Measured properties

U3Si2 (U3Si2 type, P4/mbm, 10 atoms per cell) was studied experimentally, and its unit cell volume equals 209.7 Å³.
As measured, VO2 (rutile, P42/mnm, Z = 2, metallic phase, above 340 K) is found to have a unit cell volume of 59.15 Å³.
H13C6NO4 (P2/c, 48 atoms per cell, 220 K, diffraction) was studied experimentally, and its unit cell volume equals 438.9 Å³.
NaIO4 (scheelite, I41/a, Z = 4, 393 K, X-ray powder diffraction) was studied experimentally, and its unit cell volume equals 345.6 Å³.
As measured, Rh2VSn (tetragonally distorted Heusler, I4/mmm, 8 atoms per cell) is found to have a unit cell volume of 120.3 Å³.
As measured, Dy2MgSi2 (P4/mbm, 10 atoms per cell, single crystal, single-crystal X-ray diffraction) is found to have a unit cell volume of 213.6 Å³.
As measured, K14ZnGe16 (Pmn21, Z = 2, 150 K, diffraction) is found to have a unit cell volume of 1977 Å³.
BaH2 (orthorhombic cotunnite-type, Pnma, Z = 4, 298 K, Pnma setting, neutron powder diffraction) was studied experimentally, and its unit cell volume equals 221.3 Å³.
Sr2NiTeO6 (C2/m, Z = 2, diffraction) was studied experimentally, and its unit cell volume equals 246.6 Å³.
Rb2P3 (Fmmm, Z = 8, diffraction) was studied experimentally, and its unit cell volume equals 1271 Å³.
Na4UO5 (I4/m, Z = 2) was studied experimentally, and its unit cell volume equals 265 Å³.
Co (β, face-centered cubic, Fm-3m, 4 atoms per cell, powder, 291 K, annealed at 793-823 K and quenched, X-ray diffraction) was studied experimentally, and its unit cell volume equals 44.52 Å³.
As measured, Ca2Co12P7 (P-6, Z = 1, diffraction) is found to have a unit cell volume of 255.6 Å³.
RbAl(NH2)4 (P4/n, Z = 2) was studied experimentally, and its unit cell volume equals 295.4 Å³.
As measured, C12H12ISSi (P-1, 54 atoms per cell, 293 K, diffraction) is found to have a unit cell volume of 650.3 Å³.
Sr2NiWO6 (I4/m, 20 atoms per cell, diffraction) was studied experimentally, and its unit cell volume equals 244.4 Å³.